Measured properties

Measurements on C4SCl4O2 (C2/c, 88 atoms per cell, 150 K, diffraction) yield a unit cell volume of 1680 Å³.
By experiment, one obtains for Bi12SiO20 (cubic, I23, 66 atoms per cell, single crystal) a unit cell volume of 1030 Å³.
Measurements on ZrMo2 (C15, Fd-3m, 24 atoms per cell) yield a unit cell volume of 435.5 Å³.
Measurements on P2PdO6 (Pmna, 18 atoms per cell, diffraction) yield a unit cell volume of 241.3 Å³.